Calculated properties

[PBEsol, harmonic] NdAu₂Si₂ (No. 139): maximum phonon frequency (PBEsol) = 445 cm-1, most negative imaginary-mode wavenumber calculated with the PBEsol functional (0 if none) = 0 cm-1, lowest non-acoustic phonon frequency at Γ using the PBEsol functional (negative values denote imaginary modes) = 62 cm-1, normalized first moment of the Au partial phonon DOS (PBEsol) = 79 cm-1, PBEsol rms displacement of Au along one axis at 298 K = 0.093 Å, PBEsol rms displacement of Au along one axis at 0 K = 0.0354 Å
[PET-OMAD-S (machine-learned potential)] Li3Au (Fm-3m), -1.5% uniaxial strain along [001]: volume per atom = 15.0 Å³/atom; vs experiment: unstrained Li3Au (Fm-3m): volume 15.64 Å³/atom (diffraction)
[r²SCAN] cubic Ag₂O: effective mass of electrons = 0.53 mₑ; vs experiment: electron mass 0.7 m_e
[MACE-MPA-0+D3(BJ) (machine-learned potential)] InSb₃Se₃Te₃ (No. 8), 2D sheet, 2-layer: cleaving energy = 0.42 J/m^2